Calculated properties

| Formula | Symmetry | Theory | Atomic volume [A^3/atom] | experimental value |
|---|---|---|---|---|
| PdS₆V₂ | P-31m, trigonal | r2SCAN | 19 | - |
| Ba3GeO5 | R3m | r2SCAN | 19 | - |
| FeNi3 | P-6m2 | r2SCAN | 11 | FeNi3 (Pm-3m): volume 11.14 Å³/atom (diffraction) |
| AlAu₂InLi₄ | P-4m2, tetragonal | r2SCAN | 16 | - |